Simulation summary

* Ba1 P8 (No. 12): time-dependent LDA main EELS peak energy (TDDFT) 19.5 eV
* LaTiGe3 (P63/mmc): DFT (r2SCAN) formation energy from the elements -0.8 eV atom⁻¹
* CsCl-type PdCu, [110] axis strained uniaxially by +2%: MEAM (force field) lowest ω_opt(Γ) (< 0 if imaginary) 167.9 1/cm
* GdFePO (P4/nmm): DFT (r2SCAN) D_calc 6.96 g/cm³, signed distance to the hull of all other phases (positive above) -37 meV atom⁻¹, energy of cohesion 5.77 eV atom⁻¹, N(EF) 0.05 per eV per atom
* Cs2Se3S2 (P212121): r²SCAN+rVV10 D_calc 4.01 g/cm³, signed distance to the hull of all other phases (positive above) 39 meV atom⁻¹, energy of cohesion 2.98 eV atom⁻¹
* Al1 Mg1 P1 Se1 (No. 31): r²SCANh cell volume per atom 23 Å^3/atom
* Al1 P1 S4 (No. 23): r²SCAN+rVV10 D_calc 2.11 g/cm³, energy of cohesion 3.94 eV atom⁻¹
* N2 Ta1 V1 (No. 187): PET-OMAD-S (machine-learned potential) formation energy from the elements -1.3 eV atom⁻¹
* Ba1 C2 Ni1 O6 (No. 167): DFT (r2SCAN) formation energy from the elements -1.9 eV atom⁻¹
* Na2PdH2 (I4/mmm): AM05 density of electronic states g(E) within roughly 0.2 eV on either side of the Fermi level 0.084 states/eV per atom
* La1 Si1 Tc1 (No. 129): isotropic Eliashberg theory in PBEsol superconducting Tc within the isotropic approximation to Eliashberg theory 0.5 K
* Ac1 Bi1 Pt4 (No. 216): r²SCAN+rVV10 D_calc 16.88 g/cm³, energy of cohesion 5.80 eV atom⁻¹, N(EF) 0.329 per eV per atom
* Cd1 Mg1 O4 Zn2 (No. 156), V(O)⁰ defect (next to 3 Mg and 1 Zn), supercell size: 32 atoms, reference: pure elements: PBEsol+D3(BJ) (remark: doubtful: it includes the strain energy of another functional's geometry) formation enthalpy 5.5 eV
* ordered Sn0.5Si0.125Ge0.375 (No. 156), under biaxial strain of +3% in the (0001) plane, other dimensions fixed: DFT (PBEsol) density of electronic states g(E) within roughly 0.2 eV on either side of the Fermi level 0.108 states/eV per atom, E_strain 17.58 meV atom⁻¹, half-trace of the in-plane stress tensor (compression negative) 3.295 GPa
* L10 PdCd: phonons alone in r²SCAN, at 300 K electron MFP at room temperature 37.6 nm
* Ag1 Au3 Rb4 (No. 229): hybrid DFT (HSE06) calculated band gap 0.0 eV
* Bi2SbGaTe6 (Cm), sheet, 1 layer: rev-vdW-DF2 (remark: doubtful) surface electron affinity (EA) 5.0 eV
* O3-NaCoO2 (No. 166), at 10 gigapascals: DFT (PBEsol) (remark: without LO-TO splitting) highest-frequency Γ mode without LO–TO splitting 611 1/cm; vs experiment: NaCoO2 (R-3m) at ambient pressure: highest zone-centre phonon = 586 cm⁻¹ (powder, Raman scattering)
* Ni6 Pt1 (No. 12), (100) surface plane, 14.9 Å thick: DFT (PBEsol) vacuum work function 4.8 eV
* ZnNiO2 (I41/amd): DFT (r2SCAN) D_calc 6.92 g/cm³, signed distance to the hull of all other phases (positive above) 57 meV atom⁻¹, energy of cohesion 4.30 eV atom⁻¹
* CsRb(BH4)2 (R-3m): hybrid DFT (HSE06) calculated smallest direct band-gap energy Eg,dir 7.01 eV
* Ga1 La1 Pt1 (No. 109): DFT (r2SCAN) D_calc 9.52 g/cm³, N(EF) 0.70 per eV per atom
* ordered Sn1.5Ge1.5N4 (No. 174), [1-100] axis strained uniaxially by +2%: DFT (PBEsol) (remark: doubtful) directional harmonic mean hole mass ⟨1/mh*⟩⁻¹ 1.700 mₑ
* zinc-blende GaP (No. 216), (001) in-plane biaxial strain of +0.75%: rSCAN directional harmonic mean hole mass ⟨1/mh*⟩⁻¹ 0.219 mₑ, E_strain 1.044 meV atom⁻¹, half-trace of the in-plane stress tensor (compression negative) 1.103 GPa; vs experiment: unstrained GaP (cubic, F-43m): hole mass = 0.6 m_e
* Ti3InN (Pm-3m): SevenNet-l3i5 (machine-learned potential) cell volume per atom 15 Å^3/atom
* zinc-blende GaAs (F-43m), at 2 GPa: DFT (r2SCAN) calculated direct band gap 1.173 eV; vs experiment: GaAs (cubic, F-43m) at ambient pressure: band gap = 1.42 eV (direct)
* Fe1 Li2 O4 Ti1 (No. 8): r²SCAN linear response, mean field mean-field Néel temperature T_N from linear-response theory 390 K
* Ac3 Sn1 (No. 221): PBEsol with the coupling to phonons linear specific heat coefficient 19.46 mJ/(mol K²)
* Al4 Gd1 Y1 (No. 216): DFT (PBE) magnetization M 1.3 Bohr magnetons per atom
* ilmenite-type TiSnO3: DFT (r2SCAN) calculated smallest direct band-gap energy Eg,dir 1.87 eV
* Mg1 Na2 Sn1 Te4 (No. 7): r²SCAN+rVV10 formation energy from the elements -0.7 eV atom⁻¹
* Cd1 O6 Sn2 Zn1 (No. 146): MACE-MPA-0 (machine-learned potential) (remark: without LO-TO splitting) highest-frequency Γ mode without LO–TO splitting 585 1/cm